Calculated properties

Crystal  Space group  System  Functional  Average volume per atom [Å3/atom]  experiment
L12 ScPd3  Pm-3m, #221  -  r²SCAN  15.7  volume 15.79 Å³/atom (diffraction)
Sr2CaBN3  P4/mmm  -  r²SCAN  16.5  -
Ti3NbC2N2  R3m, #160  -3% uniaxial strain along [11-20]  GFN1-xTB (tight binding)  8.9  -
SrNbNO2  Ima2  -  mBEEF  13.7  -
Zr8AgAl2Pb4N4  Pmm2, #25  -  r²SCAN  19.4  -
BaSr4Ca3  P4/nmm  -  r²SCAN  52.2  -
Cu2SnS3  Imm2, #44  at 3 GPa  r²SCAN  19.3  Cu2SnS3 (Cc) at ambient pressure: volume 20.06 Å³/atom (293 K, diffraction)
Mg2NiAg  Fm-3m  -  MACE-MPA-0 (machine-learned potential)  16.4  -
Ba2ZnUO6  Fm-3m, #225  -  r²SCAN  14.8  -
Li4NbO5  P-1, #2  -  HSE06  9.3  -
KLi2RhF6  C2/c, #15  -  r²SCAN  12.8  -
CrMo2C2  R-3m, #166  -  r2SCAN+rVV10  11.0  -